## cubic Co$_{3}$NiRu$_{4}$ in Im$\bar{3}$m, #229, on the lattice of Co3NiMn4
HSE results
calculated VBM–CBM gap: 0.00 eV

## monoclinic MnSb$_{2}$Se$_{4}$ in C2/m, #12
HSE results
calculated VBM–CBM gap: 1.30 eV
measured: band gap = 0.31 eV (powder, infrared diffuse reflectance)

## monoclinic UB$_{2}$O$_{6}$ (uranyl metaborate) in C2, #5
rVV10 results
calculated VBM–CBM gap: 2.32 eV

## cubic ordered W$_{0.5}$Mo$_{0.5}$ in Fd$\bar{3}$m, #227
LDA results
calculated VBM–CBM gap: 0.00 eV